First-principles data

We ran HSE06 on Sr2CrBr6 in P21/c and found that its computed least direct gap is 2.96 eV.
When AgInSnBr6 in P42nm is calculated with r²SCAN+rVV10, the computed least direct gap is 1.74 eV and the computed band gap with spin-orbit coupling is 1.70 eV.
When RbAl3GeSb2 in C2/c, no. 15 is calculated with HSE06, the computed least direct gap is 0.48 eV and the density is 4.00 g/cm³.
We ran HSE06 on NaLi2PO4 in Pnma, no. 62 and found that its computed least direct gap is 7.25 eV and its computed band gap with spin-orbit coupling is 7.24 eV.
We ran r2SCAN on CsBaInF6 in Imma, no. 74 and found that its computed least direct gap is 5.35 eV.
When BaN2Br2 in P-3m1, no. 164 is calculated with HSE06, the computed least direct gap is 5.45 eV, the computed band gap with spin-orbit coupling is 5.33 eV and the computed least direct gap with spin-orbit coupling is 5.33 eV.
When CsTl2TiBr6 in C2/m, no. 12 is calculated with HSE06, the computed least direct gap is 2.72 eV and the computed band gap with spin-orbit coupling is 2.63 eV.
We ran HSE06 on C8H6Cd2I4N4 in P21/c and found that its computed least direct gap is 2.37 eV, its computed band gap with spin-orbit coupling is 2.15 eV and its computed least direct gap with spin-orbit coupling is 2.17 eV.
We ran r²SCAN+U on Fr3FeF6 in Fm-3m, no. 225 and found that its computed least direct gap is 3.99 eV and its computed band gap with spin-orbit coupling is 3.89 eV.
When Cs2HgPb in Cmcm, no. 63 is calculated with HSE06, the computed least direct gap is 0.37 eV and the computed band gap with spin-orbit coupling is 0.52 eV.
We ran HSE06 on Ta2Ni2InGa in P-4m2, no. 115 and found that its computed least direct gap is 0.28 eV.
We ran HSE06 on alpha-HgCrO4 and found that its computed least direct gap is 3.00 eV, its computed band gap with spin-orbit coupling is 2.94 eV and its computed least direct gap with spin-orbit coupling is 2.94 eV.
When AgCmS2 in P21/c, no. 14 is calculated with HSE06, the computed least direct gap is 2.25 eV and the computed band gap with spin-orbit coupling is 2.13 eV.
We ran HSE06 on NaSrAs in P4/nmm, no. 129 and found that its computed least direct gap is 1.47 eV.
When Cs2EuAt4 in I4/mmm, no. 139 is calculated with HSE06, the computed least direct gap is 2.99 eV.
We ran HSE06 on Ra2Fe(HP2O7)(P2O7) in P1, no. 1 and found that its computed least direct gap is 4.07 eV and its computed band gap with spin-orbit coupling is 4.05 eV.
When C11H7O3Re in P-1 is calculated with HSE06, the computed least direct gap is 4.61 eV, the computed band gap with spin-orbit coupling is 4.58 eV and the computed least direct gap with spin-orbit coupling is 4.58 eV.
We ran HSE06 on Er2V2O7 in Fd-3m, no. 227 (remark: 4f levels left out) and found that its computed least direct gap is 2.41 eV.
We ran HSE06 on SrF2 in P-62m and found that its computed least direct gap is 9.04 eV and its computed band gap with spin-orbit coupling is 9.01 eV.
We ran r2SCAN on BaCdOS in P63mc and found that its computed least direct gap is 2.40 eV.
We ran GW (G0W0 from r²SCAN) on chalcopyrite CdGeP2 and found that its computed least direct gap is 1.65 eV, its quasiparticle weight at valence top is 0.76, its quasiparticle weight at conduction bottom is 0.78, its computed band gap with spin-orbit coupling is 1.64 eV and its computed least direct gap with spin-orbit coupling is 1.64 eV. In the lab, it shows a band gap of 1.8 eV (chalcopyrite, 298 K) and a band gap of 1.8 eV.
When C32H30N4O4 in P-1, no. 2 is calculated with HSE06, the computed least direct gap is 4.73 eV and the computed band gap with spin-orbit coupling is 4.71 eV.
When Rb2NaCu2F7 in I4/mmm, no. 139 is calculated with r²SCAN+U, the computed least direct gap is 1.90 eV.
When Ag3TeSe3Cl in R3m, no. 160 is calculated with HSE06, the computed least direct gap is 2.04 eV, the computed band gap with spin-orbit coupling is 1.80 eV and the computed least direct gap with spin-orbit coupling is 1.99 eV.